N [Cmcm, #63], at 3 GPa / B1WC / calculated band gap E_g 8.4 eV [experiment: N2 (Pa-3): optical gap 8.5 eV (film, 6 K, VUV absorption)]
SO3 [P2_1/c, #14], +2% uniaxial strain along [001] / GLLB-SC / calculated band gap E_g 8.9 eV